First-principles data

[r2SCAN and r2SCAN+rVV10] Y7CoI12 in R-3: high-frequency dielectric constant = 7.04, ionic dielectric constant = 3.47, n = 2.65, optical anisotropy Δn = 0.326, reflectivity below the band gap = 0.205, clamped-ion polarisability = 116 Å³ per formula unit
[HSE06] GdTiO3 in Pnma: high-frequency dielectric constant = 4.96, n = 2.23, optical anisotropy Δn = 0.059, reflectivity below the band gap = 0.145, clamped-ion polarisability = 8.05 Å³ per formula unit
[r²SCAN] CsNbO2F2 in Amm2: high-frequency dielectric constant = 3.28, lowest optical phonon frequency at Γ = 46 1/cm, highest Γ-point phonon frequency including LO–TO splitting = 846 1/cm, average polar-mode frequency ⟨ω⟩ = 73 1/cm
[r2SCAN and HSE06] Sr2HoRuO6 in P21/c: high-frequency dielectric constant = 4.82, ionic dielectric constant = 17.0, n = 2.19, optical anisotropy Δn = 0.017, reflectivity below the band gap = 0.140, clamped-ion polarisability = 18.2 Å³ per formula unit
[r2SCAN+U and HSE06] orthoferrite SmFeO3 in Pnma: high-frequency dielectric constant = 5.07, ionic dielectric constant = 18.8, n = 2.25, optical anisotropy Δn = 0.036, reflectivity below the band gap = 0.148, clamped-ion polarisability = 8.03 Å³ per formula unit
[r2SCAN+U] 2H-barium nickelate in P6_3/mmc: high-frequency dielectric constant = 5.50, n = 2.34, optical anisotropy Δn = 0.682, reflectivity below the band gap = 0.162, clamped-ion polarisability = 9.46 Å³ per formula unit, maximum polar-mode LO frequency ωLO = 668 1/cm
[r2SCAN and r2SCAN+rVV10] Sb2Te5 in C2/m: high-frequency dielectric constant = 16.2, ionic dielectric constant = 25.6, n = 4.03, optical anisotropy Δn = 1.630, reflectivity below the band gap = 0.363, clamped-ion polarisability = 54.7 Å³ per formula unit
[r²SCAN] Ba2MoO5 in Pna2_1: high-frequency dielectric constant = 4.29, ionic dielectric constant = 17.5, n = 2.07, optical anisotropy Δn = 0.074, reflectivity below the band gap = 0.122, clamped-ion polarisability = 15.5 Å³ per formula unit
[r2SCAN and HSE06] SrIrF6 in R-3: high-frequency dielectric constant = 2.26, ionic dielectric constant = 2.81, n = 1.50, optical anisotropy Δn = 0.021, reflectivity below the band gap = 0.040, clamped-ion polarisability = 8.99 Å³ per formula unit
[HSE06] SrMgSi in Pnma: high-frequency dielectric constant = 15.2, n = 3.89, optical anisotropy Δn = 0.277, reflectivity below the band gap = 0.350, clamped-ion polarisability = 15.0 Å³ per formula unit
[r²SCAN] Mg2ZnO3 in P-3m1: high-frequency dielectric constant = 3.46, ionic dielectric constant = 10.1, n = 1.86, optical anisotropy Δn = 0.018, reflectivity below the band gap = 0.090, clamped-ion polarisability = 6.09 Å³ per formula unit
[r²SCAN] β-NaLiSO4 in P31c: high-frequency dielectric constant = 2.25, ionic dielectric constant = 4.05, n = 1.50, optical anisotropy Δn = 0.006, reflectivity below the band gap = 0.040, clamped-ion polarisability = 5.74 Å³ per formula unit; vs lab value: refractive index 1.495 (powder, at 589 nm, along c, grain immersion in white light)
[HSE06] Rb2SeCl6 in Fm-3m: high-frequency dielectric constant = 3.46, n = 1.86, optical anisotropy Δn = 0.000, reflectivity below the band gap = 0.090, clamped-ion polarisability = 26.3 Å³ per formula unit
[HSE06] scandium(III) sulfide in R-3: high-frequency dielectric constant = 6.28, n = 2.51, optical anisotropy Δn = 0.111, reflectivity below the band gap = 0.184, clamped-ion polarisability = 16.6 Å³ per formula unit
[HSE06] BaCuBSe3 in P2_1: high-frequency dielectric constant = 5.25, lowest optical phonon frequency at Γ = 28 1/cm, highest Γ-point phonon frequency including LO–TO splitting = 770 1/cm
[HSE06] LaCuMg2S4 in Cmcm: high-frequency dielectric constant = 6.19, n = 2.49, optical anisotropy Δn = 0.106, reflectivity below the band gap = 0.182, clamped-ion polarisability = 23.4 Å³ per formula unit
[HSE06] scandium(III) selenide in C2/m: high-frequency dielectric constant = 7.62, n = 2.76, optical anisotropy Δn = 0.100, reflectivity below the band gap = 0.219, clamped-ion polarisability = 19.9 Å³ per formula unit
[r²SCAN] Cu2ZnSiSeS3 in Cm: high-frequency dielectric constant = 7.10, ionic dielectric constant = 2.36, n = 2.67, optical anisotropy Δn = 0.100, reflectivity below the band gap = 0.206, clamped-ion polarisability = 23.9 Å³ per formula unit
[r2SCAN+U and HSE06] La2FeCrO6 in P21/c: high-frequency dielectric constant = 5.13, ionic dielectric constant = 21.7, n = 2.26, optical anisotropy Δn = 0.026, reflectivity below the band gap = 0.150, clamped-ion polarisability = 16.6 Å³ per formula unit
[r2SCAN and r2SCAN+rVV10] LaSiTe3 in P2_1/c: high-frequency dielectric constant = 9.36, ionic dielectric constant = 6.04, n = 3.06, optical anisotropy Δn = 0.055, reflectivity below the band gap = 0.257, clamped-ion polarisability = 28.2 Å³ per formula unit
[HSE06] BaAg2SiF8 in P2/m: high-frequency dielectric constant = 2.28, n = 1.51, optical anisotropy Δn = 0.025, reflectivity below the band gap = 0.041, clamped-ion polarisability = 12.7 Å³ per formula unit
[r2SCAN and HSE06] AuIrF6 in P-1: high-frequency dielectric constant = 3.88, ionic dielectric constant = 2.81, n = 1.97, optical anisotropy Δn = 0.513, reflectivity below the band gap = 0.107, clamped-ion polarisability = 13.3 Å³ per formula unit
[HSE06] InTiF6 in P-1: high-frequency dielectric constant = 2.22, n = 1.49, optical anisotropy Δn = 0.018, reflectivity below the band gap = 0.039, clamped-ion polarisability = 7.82 Å³ per formula unit
[r²SCAN] AgMgScF6 in P-31c: high-frequency dielectric constant = 2.27, ionic dielectric constant = 4.15, n = 1.51, optical anisotropy Δn = 0.026, reflectivity below the band gap = 0.041, clamped-ion polarisability = 8.99 Å³ per formula unit
[r²SCAN] RbCa2Nb3O10 in P4/mmm: high-frequency dielectric constant = 4.19, lowest optical phonon frequency at Γ = -128 1/cm, highest Γ-point phonon frequency including LO–TO splitting = 938 1/cm
[r2SCAN+rVV10 and HSE06] MgMnGa4Se8 in P-4: high-frequency dielectric constant = 6.00, ionic dielectric constant = 2.80, n = 2.45, optical anisotropy Δn = 0.042, reflectivity below the band gap = 0.177, clamped-ion polarisability = 51.9 Å³ per formula unit
[HSE06] CsAg3S2 in C2/m: high-frequency dielectric constant = 5.79, n = 2.41, optical anisotropy Δn = 0.284, reflectivity below the band gap = 0.170, clamped-ion polarisability = 21.5 Å³ per formula unit
[HSE06, on the structure from r2SCAN+U] pseudobrookite ferric titanate: high-frequency dielectric constant = 5.18
[r²SCAN] Ga2AsS4 in P4/nnc (remark: has imaginary modes): high-frequency dielectric constant = 7.08, n = 2.66, optical anisotropy Δn = 0.235, reflectivity below the band gap = 0.206, clamped-ion polarisability = 25.2 Å³ per formula unit, maximum polar-mode LO frequency ωLO = 398 1/cm
[r²SCAN] BaSrMgSi2O7 in P2_1: high-frequency dielectric constant = 2.77, ionic dielectric constant = 5.09, n = 1.67, optical anisotropy Δn = 0.022, reflectivity below the band gap = 0.062, clamped-ion polarisability = 15.4 Å³ per formula unit
[r²SCAN] YNb3(PO4)6 in R3: high-frequency dielectric constant = 3.23, ionic dielectric constant = 7.68, n = 1.80, optical anisotropy Δn = 0.038, reflectivity below the band gap = 0.081, clamped-ion polarisability = 50.7 Å³ per formula unit
[r²SCAN] Li4TeO5 in P-1: high-frequency dielectric constant = 3.20, ionic dielectric constant = 13.7, n = 1.79, optical anisotropy Δn = 0.080, reflectivity below the band gap = 0.080, clamped-ion polarisability = 9.20 Å³ per formula unit